First-principles data

orthorhombic perovskite strontium plumbate; HSE; theoretical band-gap energy 1.38 eV [expt.: band gap = 1.76 eV (optical)]
Mg2PbSiSb4 [I-4, no. 82]; HSE; theoretical band-gap energy 0.67 eV
Na4Bi3VSe8 [R-3m]; r2SCAN+rVV10; modulus of the vanadium nuclear quadrupole coupling e²Qq/h 1.40 MHz; position of the highest-frequency peak in the vanadium NQR spectrum 0.283 MHz
ScNb2Ga4 [I4/mmm]; r²SCAN; unscreened Drude ħω_p 3.61 eV; smallest eigenvalue of the unscreened plasma frequency tensor 3.54 eV; energy of the lowest-lying plasmon 16.19 eV; solar absorptance of an opaque sample 48 %; light transmittance τv of a 10 nm layer 27 %; spectral width of the hyperbolic regime 0.00 eV
β-silicon nitride, interstitial Mg (Mg_i) diffusion, q=+2; r²SCAN; migration energy along [0 0 1] 0.10 eV
Ca3Au5 [P-62m, no. 189]; r²SCAN; modulus of elasticity in shear 27 GPa; Young's modulus 71 GPa
C14H4N4F6 [P-1, no. 2]; r2SCAN+rVV10 shifted to the HSE06 gap; principal refractive index at 589 nm (46° from a) 1.48; refractive index at 589 nm for light polarized at 39° to b 1.98; principal index of refraction at λ = 589 nm with vibration direction 31° from c 2.24
Ag2PdCl5 [Cmcm, no. 63]; HSE; theoretical band-gap energy 0.00 eV